Simulation summary

formula & symmetry & lab value & theory & result \\
\hline
TaSe4Cl6 & P-1 & - & r²SCAN+rVV10 shifted to the HSE06 gap & refractive index at 589 nm for light polarized at 28° to a 1.96; principal refractive index at 589 nm (26° from b) 2.57; n (λ = 589 nm, E at 47° to c) 2.62 \\
Mo2NbSe4S2 & R3m, #160 & - & r²SCAN+rVV10 & plasma frequency 1.23 eV; rms Fermi velocity ⟨v_F²⟩^(1/2) 1.95 ×10⁵ m/s; interconnect figure of merit ρλ 77.2 ×10⁻¹⁶ Ω m²; lowest Drude plasma frequency 0.34 eV; max. plasma freq. 1.49 eV; resistivity × MFP along the best axis 52.8 ×10⁻¹⁶ Ω m² \\
Lu5Si3 & P63/mcm, #193 & a = 8.2, c = 6.142 Å (diffraction) & RPBE & lattice parameter a 8.282 angstrom; cell length c 6.221 angstrom \\
Ca2PtZn4Ge3 & P-4m2 & - & DFT-r2SCAN & total DOS at the Fermi energy calculated with SOC 0.28 per eV per atom \\